What is the electron affinity of Kr? It is zero or negative, since the atom doesn't bind an extra electron.

Tables give the electron affinity of V as 0.53 eV.

The measured electron affinity of Pd is 0.56 eV.

In the gas phase, Rb has an electron affinity of 0.49 eV as a free atom.

The electron affinity of the Nd atom is 0.097 eV.

Gd's electron affinity is 0.21 eV.

The element Re has an electron affinity of 0.060 eV.

For La, the electron affinity is 0.56 eV.

The electron affinity of Mg is not positive, as its atom forms no stable anion.

In the gas phase, Na has an electron affinity of 0.55 eV as a free atom.